Simulation summary

Calculations on rhombohedral InGa2B2Bi5 (space group R3m) (+2.4% (0001) biaxial strain) with r2SCAN meta-GGA yield a computed band gap of 0.00 eV.

Calculations on V_F migration in monoclinic Cu2(PO4)F (space group C2/c) (ion charge: -1, path: the easiest) with HSE06 on a learned potential's paths yield a migration barrier of 0.04 eV.

With r2SCANh, we obtain for monoclinic Cs7In5Si6O22 (space group Pm) a computed least direct gap of 2.97 eV, a density of 5.04 g/cm³ and an energy above competing phases of 105 meV/atom.

Calculations on trigonal KLiHfCl6 (space group P-31c) with r2SCAN+rVV10 yield a field gradient's asymmetry (Hf) of 0.00, a quadrupole coupling size (Hf) of 84.4 MHz, a highest NQR line (Hf) of 18.1 MHz, a field gradient Vzz (Cl) of 6.21 ×10²¹ V/m², a field gradient's asymmetry (Cl) of 0.26 and a quadrupole coupling size (Cl) of 12.3 MHz.

Calculations on NiCoGaO4 (space group P4122) (at 600 K) with r2SCAN+U yield a median free path (heat carriers) of 110 nm, a median speed (heat carriers) of 4.0 km/s and a median lifetime (heat carriers) of 20 ps.

With r2SCAN+rVV10, we obtain for a random alloy of Sn0.857W0.143S2 (space group P-3m1) a mixing energy of 18.2 meV/atom, an interaction parameter of 0.446 eV per shared site, a net spin moment of 0.03 μB/atom, a density of 4.69 g/cm³ and a volume above Vegard's law of 1.6 %.

Experiment gives the interface of BaSnO3 with LaInO3 (perovskite) a conduction band offset of 1.6 eV (in size, approximate). Calculations on LaInO3 (100) (Pnma)/BaSnO3 (110) (Pm-3m) with HSE06 hybrid DFT (remark: this method missed its lab check) yield a valence offset (film less substrate) of 0.40 eV and a conduction offset (film less substrate) of 2.17 eV.

With DFT (PBEsol), we obtain for half-Heusler ErNiSb (+2% biaxial strain in (110), no Poisson relaxation) a net moment of 0.95 μB/atom.

Calculations on orthorhombic BiRhO3 (space group Cmcm) (gap: HSE06, wavelength: 589, thickness: 500) with r2SCAN with independent particles and HSE06's gap, at long wavelengths yield a long-wave refractive index by independent particles of 2.88 and a long-wave birefringence by independent particles of 0.198.

With r2SCAN+U, we obtain for UVO5 (space group Pbcm) (at 600 K) a frequency below which heat is carried (50%) of 75 cm-1 and a frequency below which heat is carried (90%) of 323 cm-1.

Experiment gives CaZn2Sb2 (P-3m1) a band gap of 0.26 eV (polycrystal, thermal gap from the Seebeck maximum). Calculations on trigonal CaZn2Sb2 (space group P-3m1) (start: HSE06) with G0W0 from HSE06 yield a least direct gap by G0W0 from HSE06 of 0.68 eV and an excess of the least direct gap over the band gap by G0W0 from HSE06 of 0.00 eV.

Calculations on trigonal BaSrPtAu (space group P3m1) with r2SCAN meta-GGA yield an interband ε2 (0.5 eV) of 10, an interband ε2 (0.75 eV) of 21, an interband ε2 (1 eV) of 14, an interband ε2 (1.25 eV) of 12, an interband ε2 (1.5 eV) of 11 and an interband ε2 (2 eV) of 7.1.